At the PBEsol ΔSCF, scaled to measurement level, CaZn(CO3)2 (space group P-42_1m) shows an estimated E_abs (Ce³⁺, lowest 4f→5d) of 3.25 eV.
At the r²SCAN+U ΔSCF, scaled to measurement level, Sr6ZrO8 (space group Fm-3m) shows an estimated E_abs (Ce³⁺, lowest 4f→5d) of 2.65 eV.
According to r²SCAN+U ΔSCF, scaled to measurement, SrCaBN2Cl (space group P2_1/m) has an estimated E_abs (Ce³⁺, lowest 4f→5d) of 2.84 eV.
According to PBEsol ΔSCF, scaled to measurement, Sr3LuInO6 (space group R-3c) has an estimated E_abs (Ce³⁺, lowest 4f→5d) of 2.57 eV.